First-principles data

We ran BLYP on Ce1 In5 Rh1 (P4/mmm) and found that its bulk modulus B is 52 GPa. Experimentally, it has a bulk modulus of 78.4 GPa (tetragonal HoCoGa5 type, powder, 295 K, high-pressure x-ray diffraction).